| Formula | Space group | Case | observed | Method | Remark | Result |
|---|---|---|---|---|---|---|
| Mg2Rh | I4/mmm | - | - | PBEsol | - | total magnetic moment per atom 0.0 μB/atom |
| CdIn3 | Pm-3m | - | - | r2SCAN | - | heat of formation 0.0 eV atom⁻¹ |
| D022 Pd3Ta | I4/mmm | - | - | linear response in r2SCAN | - | EPC constant λ calculated with r2SCAN 0.18 |
| ordered Ta0.5Nb0.5As | Imm2 | - | - | PET-OMat-S (machine-learned potential) | - | minimum optical phonon frequency ω_min at the Γ point (imaginary modes negative) 130.9 cm^-1 |
| vacancy-ordered double perovskite ZrCs2Cl6 | - | - | ZrCs2Cl6 (Fm-3m): optical gap = 4.77 eV (nanostructure, UV-visible absorption onset) | HSE06+D3 | - | computed band gap Eg 5.0 eV |
| α-UNa2O4 | - | temperature: 300 | - | Boltzmann equation in PET-OMat, on a structure that the potential relaxed and DFT didn't | - | off-diagonal fraction κOD/κL at room temperature (phonon Boltzmann transport, MLFF) 10 %; 4ph share of the total scattering rate of heat-carrying phonons at room temperature (phonon BTE with an ML potential) 15 %; Λ50 at room temperature (phonon BTE, MLIP) 5.6 nm |
| Li3OF | Cmcm | - | - | r2SCAN | - | mass density 2.26 g/cm3; energy above the lowest-energy combination of other phases 107 meV atom⁻¹; cohesion energy 4.04 eV atom⁻¹ |
| MoTiC | I41md | - | - | PBEsol | without LO-TO splitting | highest phonon wavenumber at q = 0 (without LO–TO splitting) 713 cm^-1 |
| Pt3V | Pm-3m | (111) in-plane biaxial strain of -1.5%, no out-of-plane cell relaxation | - | MEAM (force field) | - | strain energy per atom 13.79 meV atom⁻¹; average in-plane stress (σxx + σyy)/2 (tensile > 0) -10.71 GPa |
| TaInSe2 | R-3m | - | - | PBE | - | V/N 25 Å³ per atom |
| Al3PAs2 | Imm2 | - | - | PBEsol+SOC | doubtful | average electron effective mass 0.31 m_0 |
| V2MgO4 | P1 | - | - | r2SCAN+U | - | computed minimum direct band gap 1.30 eV |
| V6TcSi | Pm-3 | - | - | r2SCAN | - | mass density 6.80 g/cm3; energy above the lowest-energy combination of other phases 57 meV atom⁻¹; cohesion energy 5.22 eV atom⁻¹; density of states at the Fermi level 0.69 per eV per atom |
| ScLaSe3 | Pnma | temperature: 300 | - | Boltzmann equation in PET-MAD, on a structure that the potential relaxed and DFT didn't | - | MLIP-BTE ⟨κ_lat⟩ at room temperature 2.13 W/m-K; phonon thermal conductivity in the direction of highest conductivity at room temperature from Boltzmann transport calculations with an ML potential 2.37 W/m-K; lattice contribution to the thermal conductivity at room temperature, minimized over direction (Boltzmann equation, ML interatomic potential) 1.94 W/m-K; highest-to-lowest directional ratio of lattice thermal conductivity κl at room temperature obtained by solving the BTE with a machine learning potential (MLP) 1.22; directionally averaged lattice thermal conductivity κL of the isotopically pure crystal at room temperature from the phonon BTE with an ML potential 2.16 W/m-K; average phonon linewidth-to-frequency ratio at room temperature from the Boltzmann transport equation with a machine-learned interatomic potential 1.5 % |
| antiperovskite AuK3O | - | (001) biaxial strain, ε = -1% | - | PBEsol | - | aggregate compressional wave velocity VP 3.184 km s⁻¹; transverse sound velocity vt of the polycrystalline aggregate 1.817 km s⁻¹; θD from elastic constants 199.0 K |
| Cu2SiTe3 | Imm2 | - | - | r2SCAN+rVV10 | - | heat of formation -0.1 eV atom⁻¹ |